Calculated properties

Sn2S3Se (Imm2)
functional: HSE06
computed band gap: 1.57 eV

SbS (P-3m1)
functional: PET-OMat-S+D3(BJ) (machine-learned potential)
remark: without LO-TO splitting
highest zone-center phonon: 263 cm⁻¹

HfTiCoRh (F-43m)
functional: r²SCAN
electrons per atom (filled shells, Rh 4d): 8.2
band centre from the Fermi level (filled shells, Rh 4d): -3.74 eV

V2MnB2 (P4/mbm)
functional: r²SCAN
absorption of a small sphere in water (400 to 700 nm): 10 μm²/μm³
absorption of a small sphere in water (700 to 1350 nm): 4.2 μm²/μm³

InTi4N5 (C2/m)
functional: r²SCAN
density: 5.54 g/cm³
energy above competing phases: 39 meV/atom
cohesive energy: 6.07 eV/atom
states at Fermi level: 0.31 per eV per atom

double perovskite strontium nickel molybdate (I4/m), neutral nickel monovacancy (VNi), Ni-rich chemical potentials
functional: r2SCAN+U
change of net moment: 0.0 μB

ordered Ga0.5Al0.5As0.25Sb0.75 (Fmm2), Aem2-ordered
functional: HSE06
energy relative to the Pmm2 order: -2.988 meV/atom

LaZnFeTiO6 (Pc)
functional: r2SCAN+U
computed least direct gap slope with log volume: 2.07 eV
log moment slope with log volume: 0.00
hydrostatic bulk modulus: 117 GPa

Hg4BeSe5 (I-4)
functional: r2SCAN + SOC
remark: The undoped crystal's own electrons and holes change the coefficient by 10 μV/K or more up to 10¹⁹ per cm³ at 300 K, up to 10¹⁹ at 600 K and up to 10²⁰ at 900 K, and the second set's often at heavier doping and lower temperature too. Those values, of which some even have their sign reversed, hang on the gap, and on giving electrons and holes the same relaxation time. r2SCAN usually makes a gap too narrow. HSE06 gives these bands a gap of 0.50 eV
undoped Seebeck coefficient with scattering by density of states (300 K): -75 μV/K
undoped Seebeck coefficient with scattering by density of states (600 K): -37 μV/K
undoped Seebeck coefficient with scattering by density of states (900 K): -31 μV/K

Pb2HfSnO6 (R3)
functional: HSE06
computed band gap: 4.06 eV

NaCl-type calcium telluride
functional: r2SCAN+rVV10
volume: 32.0 Å³ per atom
expt.: volume = 31.93 Å³/atom (diffraction)

AgTi3Se6 (R-3)
functional: r²SCAN
mean Bader charge (Ag): 0.46 e
mean Bader charge (Ti): 1.69 e
mean Bader charge (Se): -0.92 e

C12H13F3N2O4 (P2_1)
functional: r2SCAN+rVV10
distance to the next valence band: 0.00 eV

strontium zinc oxide (Pnma), neutral oxygen monovacancy (VO), O-rich growth conditions, 4c site at fractional coordinates (0.26, 0.25, 0.46)
functional: r²SCAN
formation energy: 4.75 eV

TiPo(10-10) (P6_3/mmc), 12.9 Å thick film
functional: r2SCAN+SOC
work function: 3.84 eV

luzonite-type In0.25Ga0.75As
functional: HSE06 + SOC
undoped carriers of each sign (600 K): 1.2e+15 per cm³
undoped carriers of each sign (900 K): 4.5e+16 per cm³

LiPd2Au5 (I4/mmm)
functional: r²SCAN
volume: 16.4 Å³ per atom

Ba2GeSe4 (P2_1/m)
functional: r²SCAN
Frohlich binding (hole): 48 meV
Frohlich binding (electron): 36 meV

Sr12Co4MnGa6IrAs6O18 (C222)
functional: r²SCAN
density: 6.16 g/cm³
energy above competing phases: 31 meV/atom
cohesive energy: 4.90 eV/atom
states at Fermi level: 0.18 per eV per atom

4H-SiC (P63mc), Be on Si's site next to Ti on Si's site
functional: HSE06
remark: another spin is within 0.1 eV
net spin moment (charge 0): 2 μB

SrMo6PS7 (R-3), far pair
functional: r2SCAN+D3(BJ)+SOC
density of states within about 0.4 eV of the Fermi level: 0.466 states/eV per atom

Pm-3m TmAu(100) on F-43m BP(110)
functional: r2SCAN+rVV10
remark: this method failed a lab check: work of separation
work of separation: 2.92 J/m²

ordered PbSi1.5Ge0.5C2 (R3m), at 6 GPa
functional: OFR2
volume: 14.7 Å³ per atom

Zn3TeS2 (Cc)
functional: r2SCANh
formation energy: -0.85 eV per atom